Computed values

Crystal, Symmetry, System, Method, Remark, Result, experimental value
C, Fd-3m, Ge–Ge complex (Ge(C)–Ge(C)), HSE06, -, transition level above valence band (+1/0) 0.56 eV; transition level below conduction band (+1/0) 4.75 eV, -
Ba2ZnSbN, P21/m, electrons, HSE06 with spin–orbit coupling, -, highest power factor over relaxation time (300 K) 13 ×10¹⁰ W/(m K² s); highest power factor over relaxation time (600 K) 29 ×10¹⁰ W/(m K² s); highest power factor over relaxation time (900 K) 43 ×10¹⁰ W/(m K² s), -
ordered LaRh2As1.5P0.5, P-4m2, -, r2SCAN, -, nearest neighbours (Rh–As) 2.40 Å; nearest neighbours (Rh–P) 2.40 Å; nearest neighbours (La–As) 3.19 Å, -
hafnium zirconium nitride (Hf3ZrN4), P6_3/mmc, -, r²SCAN with the coupling to phonons, -, Sommerfeld coefficient γ in r2SCAN 6.08 mJ/(mol K²), -
indium hafnium nitride (InHfN2), R-3m, -, r2SCAN, -, density 8.84 g/cm³; cohesive energy 5.41 eV/atom; states at Fermi level 0.283 per eV per atom, -
GaAs0.3125Sb0.6875/In0.9375Al0.0625P on InP(110), -, -, HSE06 with spin–orbit coupling, -, electron barrier from the first layer into the second -0.277 eV; hole barrier from the first layer into the second 1.051 eV; calculated first layer's gap 0.693 eV; calculated second layer's gap 1.468 eV, -
cotunnite-type SnCl2, Pnma, -, r²SCAN+rVV10, -, energy above hull 0.0 meV/atom; cohesive energy 3.25 eV/atom; density 4.01 g/cm³; formation energy with spin-orbit coupling -1.207 eV/atom, "cohesive energy 870.6 kJ/mol, or 3.008 eV per atom (atomisation enthalpy at 298 K), density 3.95 g/cm³ (given as specific gravity), formation enthalpy -325.1 kJ/mol (298 K)"
LaCo2AsN, Cmcm, -, r2SCAN, "In frozen waves, with the same functional and other k-points, the mode nearest to the one at 474 cm⁻¹ lies at 494, so that frequency is doubtful", percent change of axes for 1 percent of volume (a) 0.26; percent change of axes for 1 percent of volume (b) 0.32; percent change of axes for 1 percent of volume (c) 0.41, -
Fe5Co2 intermetallic, R-3m, -, r²SCAN with spin–orbit coupling, -, spin magnetisation 2.50 T, -
sellaite (MgF2), -, calculated at 600 K, r2SCAN, -, lattice thermal conductivity 10 W/(m K); isotopically pure lattice thermal conductivity 10 W/(m K); lattice thermal conductivity in 100 nm grains 8.9 W/(m K); lattice thermal diffusivity 2.8 mm²/s; isochoric heat capacity 3.60 MJ/(m³ K); heat capacity weighted anharmonic linewidth percent of frequency 3.0, -
calcium manganese cobalt germanide (CaMnCoGe2), I-4m2, -, r2SCAN, -, reflectance (450 nm) 44 %; reflectance (550 nm) 49 %; reflectance (633 nm) 46 %; reflectance (650 nm) 46 %, -
C8H10O4, P-1, -, r²SCAN+rVV10, -, hole mass (at 17° from the normal to the bc plane) 0.88 m_e; hole mass (at 8° from c) 5.2 m_e; hole mass (at 12° from the normal to the ac plane) 7.6 m_e, -
hafnium aluminum silicide (Hf2Al6Si), C2/m, -, r2SCAN, -, resistivity times mean free path along worst axis 20.1 ×10⁻¹⁶ Ω m², -
cadmium magnesium telluride (CdMg2Te3), Imm2, -, r2SCAN, -, highest zone-centre vibration of the computed cell 262.4 cm⁻¹, -
CaLaAl intermetallic, R-3m, -, r2SCAN, -, quadrupole coupling size (La) 11.0 MHz; highest NQR line (La) 2.35 MHz; field gradient Vzz (Al) 0.62 ×10²¹ V/m²; field gradient's asymmetry (Al) 0.00; quadrupole coupling size (Al) 2.19 MHz; highest NQR line (Al) 0.658 MHz, -
potassium copper fluoride (KCuF5), Immm, -, HSE06, -, sizes of the largest moments within atomic spheres (Cu) 0.58 μB, -
ordered Ag2Ga0.5Al0.5, P-1, -, r2SCAN, -, mean Bader charge (Ag) -0.26 e; mean Bader charge (Ga) 0.09 e; mean Bader charge (Al) 0.96 e, -
MnP-type NiSi, Pnma, -1% uniaxial strain along [001], BEEF-vdW, -, volume 12 Å³/atom, unstrained NiSi (Pnma): volume 12.09 Å³/atom (diffraction)
K2NpSbSe4, P2/m, -, r²SCAN+rVV10, -, site moments (Np) 3.74 μB, -
Ca5SbP2, I4/mcm, -, r²SCAN+rVV10, -, field gradient Vzz (Sb) -3.74 ×10²¹ V/m²; field gradient's asymmetry (Sb) 0.00; quadrupole coupling size (Sb) 49.1 MHz; highest NQR line (Sb) 14.7 MHz; field gradient Vzz (P) -1.78 ×10²¹ V/m²; field gradient's asymmetry (P) 0.19, -
Sc4Ir2Ag intermetallic, R-3m, -, r2SCAN, -, reflectance (450 nm) 39 %; reflectance (550 nm) 45 %; reflectance (633 nm) 50 %; reflectance (650 nm) 50 %, -
ordered Hg0.5Cd0.5Te, Pbam, -, HSE06+D3, -, calculated band gap 1.2 eV, -
InAsTe3, P2_1/m, holes, HSE06 with spin–orbit coupling, -, Seebeck coefficient at 900 K (doping 1e+18 per cm³) -88 μV/K; Seebeck coefficient at 900 K (doping 1e+19 per cm³) -74 μV/K; Seebeck coefficient at 900 K (doping 1e+20 per cm³) 80 μV/K; Seebeck coefficient at 900 K (doping 1e+21 per cm³) 146 μV/K, -
C15H13F, Cc, "H vacancy (V(H)), on the 4a site, fractional coordinates 0.3, 0.29, 0.17", r²SCAN+rVV10 with HSE06 band edges, -, transition level above valence band (0/-1) 3.04 eV; transition level below conduction band (0/-1) 1.19 eV, -
wurtzite GaN, P63mc, Zn on Ga's site next to interstitial Ga, HSE06, Zn_Ga–Ga_i(+2) has rearranged away from the named sites, net spin moment (charge +2) 0 μB, -
Cs2(SH)Cl, P4/nmm, -, r²SCAN with spin–orbit coupling, -, valence spin splitting 0.00 meV; valence spin splitting coefficient α 0.00 eV Å; conduction spin splitting 0.00 meV; conduction spin splitting coefficient α 0.00 eV Å, -
PuGa6 intermetallic, P4/nbm, "(100) facet, terminated by half a plane of PuGa2, with 2 Ga beneath", r2SCAN, -, surface energy 0.8 J/m2, -
magnesium tungsten nitride (Mg3WN4), Pmn2_1, "N vacancy (V(N)), on the 2a site, fractional coordinates 0, 0.14, 0.6", HSE06, further charges may be stable, transition level above valence band (-1/-2) 4.65 eV; transition level below conduction band (-1/-2) 0.18 eV, -
SrTiTeO6, P312, holes, r²SCAN with spin–orbit coupling, "The holes are so heavy that they may hop rather than move in bands, which the calculation assumes", highest power factor over relaxation time (300 K) 14 ×10¹⁰ W/(m K² s); highest power factor over relaxation time (600 K) 15 ×10¹⁰ W/(m K² s); highest power factor over relaxation time (900 K) 16 ×10¹⁰ W/(m K² s), -
titanium tantalum carbide (Ti5TaC5), C2/m, -, r2SCAN, "metallic, and in good metals electrons carry most of the heat", bulk over shear modulus 1.39; longitudinal sound speed 8.54 km/s; transverse sound speed 5.18 km/s; mean sound speed 5.72 km/s; Debye temperature 760 K; minimum lattice thermal conductivity 2.1 W/(m K), -
antifluorite Li2Se, Fm-3m, -, PBE0, -, calculated band gap 4.5 eV, -
calcium cadmium nitride (Ca3CdN), Pm-3m, -, r2SCAN, -, electron density of states mass 0.97 m_e; effective density of conduction states at 300 K 2.4e+19 per cm³; distance to the next conduction band of its spin 0.14 eV; hole mass 1.1 m_e; hole density of states mass 4.8 m_e; effective density of valence states at 300 K 2.6e+20 per cm³, -